First-principles data

In the lab, unstrained MgTe (phase not stated) shows a band gap of 3.6 eV. When MgTe (R-3m) (biaxial ε∥ = -0.5%, (0001) plane) is calculated with HSE06+D3(BJ), the calculated bandgap energy is 2.49 eV.
We ran r2SCAN with spin–orbit coupling on La3Au3Sb4 (I-43d) (remark: The undoped crystal's own electrons and holes change the coefficient by 10 μV/K or more up to 10¹⁸ per cm³ at 600 K and up to 10¹⁹ at 900 K, and the second set's often at heavier doping and lower temperature too. Those values, of which some even have their sign reversed, hang on the gap, and on giving electrons and holes the same relaxation time. r2SCAN usually makes a gap too narrow. HSE06 gives these bands a gap of 0.77 eV) and found that its S_undoped(600 K) with DOS scattering is -530 uV/K and its S_undoped(900 K) with DOS scattering is -358 uV/K.
We ran r2SCAN+rVV10 on La3SbPO (P21/m) and found that its bare intraband plasma frequency ħω_p is 2.15 eV, its unscreened plasma energy (minimum over polarisation directions) is 1.72 eV, its lowest plasmon excitation energy is 12.15 eV, its opaque-surface solar absorptance α_sol is 70 %, its luminous transmittance T_lum for a 10 nm thin film is 52 % and its energy width ΔE of the hyperbolic window is 0.00 eV.
When Na4HgSb2 (R-3m) is calculated with r2SCAN+rVV10, the conduction-band density-of-states effective mass is 1.9 m_e, the conduction band effective density of states Nc at 300 K is 6.6e+19 per cm³, the energy separation between the two lowest conduction bands is 1.01 eV, the mh* is 0.94 m_e, the valence band DOS mass is 2.1 m_e and the valence-band effective DOS at 300 K is 7.8e+19 per cm³.
When Ba3Al2Si2 (Immm) is calculated with r²SCAN, the R at λ = 450 nm is 43 %, the R at λ = 550 nm is 40 %, the R at λ = 633 nm is 39 % and the R at λ = 650 nm is 40 %.
When Cr(C3H6O)2(SCN)2 (P-1) is calculated with r2SCAN+rVV10 shifted to the HSE06 gap, the calculated absorption threshold measured from the band-gap energy is 0.08 eV, the photon energy at which the direct absorption coefficient reaches 10 μm⁻¹ is 3.46 eV, the coefficient of direct absorption for 589 nm light is 0.00 per μm and the ideal solar cell efficiency for a 0.5 μm thick absorber with direct absorption only is 7.5 %.
We ran r²SCAN on NdScGe (I4/mmm) and found that its scandium electric field gradient (Vzz) is 1.21 ×10²¹ V/m², its ηQ(Sc) is 0.92, its size of the Sc NMR quadrupolar coupling CQ is 6.41 MHz, its maximum scandium nuclear quadrupole resonance (NQR) frequency is 1.25 MHz, its germanium electric field gradient (Vzz) is -0.78 ×10²¹ V/m² and its ηQ(Ge) is 0.00.
We ran r2SCAN+rVV10 shifted to the HSE06 gap on C2H8Ag2ClN5O3S2 (P-1) and found that its photon energy at which the direct absorption coefficient reaches 1 μm⁻¹ is 3.93 eV, its calculated absorption threshold measured from the band-gap energy is 0.20 eV, its photon energy at which the direct absorption coefficient reaches 10 μm⁻¹ is 5.00 eV, its coefficient of direct absorption for 589 nm light is 0.00 per μm and its ideal solar cell efficiency for a 0.5 μm thick absorber with direct absorption only is 0.1 %.
When P21/m In6S7(001) on Pnnm InS(010) is calculated with r2SCAN+rVV10, the W_sep is 0.783 J m-2, the shortest nearest-neighbor distance across the interface is 2.54 Å and the interface dipole potential is -1.07 eV.
We ran r²SCAN on HfZrCu (P4/mmm) and found that its zirconium electric field gradient (Vzz) is -1.46 ×10²¹ V/m², its ηQ(Zr) is 0.00, its size of the Zr NMR quadrupolar coupling CQ is 6.23 MHz and its maximum zirconium nuclear quadrupole resonance (NQR) frequency is 1.87 MHz.
When SrAgAl2Si (Imm2) is calculated with r²SCAN, the L* (CIELAB colour) is 75, the colour parameter a* is 2, the CIE 1976 b* coordinate is -7 and the C* is 7.
When La2NiSnO6 (P21/c) is calculated with r2SCAN+U, the G is 69.1 GPa, the modulus of elasticity is 181 GPa, the lateral contraction ratio ν is 0.31, the density is 7.07 g/cc, the bulk modulus (K) is 158 GPa and the elastic anisotropy (universal index) is 0.11.
When Li2HfSe2S (Immm) is calculated with r2SCAN with spin–orbit coupling, the spin splitting ΔEVB is 0.00 meV, the spin-splitting parameter α of the valence band is 0.00 eV Å, the spin splitting of the conduction band is 0.00 meV and the coefficient α of the linear-in-k spin splitting in the conduction band is 0.00 eV Å.
We ran r2SCAN with HSE06 band edges on a C_N center in InAlN2 (Pmc21) (position 2a, x/a = 0, y/b = 0.19, z/c = 0.59) and found that its ZPL position for electron capture by a center of charge 0 is 1.29 eV, its structural relaxation energy after a defect of charge 0 captures an electron is 0.45 eV, its average vibrational quantum for electron capture by a centre of charge 0 is 59 meV, its lower limit on the Huang–Rhys factor for electron capture by a center of charge 0 is 7.6, its classical activation energy for non-radiative electron capture by a centre of charge 0 is 0.39 eV and its luminescence peak if a centre of charge 0 captures an electron radiatively is 0.84 eV.
We ran r2SCAN+rVV10 on BiScS3 (P21/m) and found that its bismuth electric field gradient (Vzz) is 20.4 ×10²¹ V/m², its ηQ(Bi) is 0.26, its size of the Bi NMR quadrupolar coupling CQ is 208 MHz, its maximum bismuth nuclear quadrupole resonance (NQR) frequency is 34.4 MHz, its scandium electric field gradient (Vzz) is 0.83 ×10²¹ V/m² and its ηQ(Sc) is 0.93.
When the (0 0 1) facet of CaCo2Si2 (I4/mmm) (Si-terminated, with 2 Co beneath) is calculated with r²SCAN, the workfunction is 4.79 eV.
We ran HSE on Na3Ba2B6O12F (P63/m) and found that its calculated bandgap energy is 6.44 eV.
When Nb2VW3Mo6 (Immm) is calculated with r²SCAN, the Mo 4d electron count per atom (filled states) is 5.2 and the Mo 4d-band center vs. EF (occupied states) is -2.64 eV.
When Mo2TeSe3 (P3m1) is calculated with r2SCAN+rVV10 shifted to the HSE06 gap, the static index of refraction (electronic only) is 3.72, the optical dielectric constant is 13.9, the real part of the complex refractive index at 589 nm is 4.48, the long-wavelength birefringence is 0.794, the birefringence Δn at 589 nm is 1.177 and the photon energy at which the direct absorption coefficient reaches 1 μm⁻¹ is 1.69 eV.
We ran r²SCAN on the (10-2) surface of Ti4O5N2 (P-1) and found that its surface energy per unit area is 1.01 J m-2.
We ran r²SCAN on BaTi6O13 (P-1) and found that its C24 is -10.1 GPa, its C25 is -3.1 GPa, its C26 is -7.5 GPa, its C34 is 4.6 GPa, its C35 is -6.6 GPa and its C36 is 1.6 GPa.
We ran r²SCAN on CaNbO2N (Pmc21) and found that its maximum squared thickness-shear coupling factor is 26.8 %, its maximum effective transverse piezoelectric coefficient e31,f is 2.20 C/m2 and its energy harvesting figure of merit in the optimum orientation is 12.5 GPa.
When Sr2RhO4 (I4/mmm) is calculated with r²SCAN, the transport spin polarization is -61 %.
When RbCoF3 (Pm-3m) is measured, the static permittivity is 6.32 (infrared reflectivity fit). We ran r2SCAN+U and HSE06 on RbCoF3 (Pm-3m) and found that its static εr is 6.2.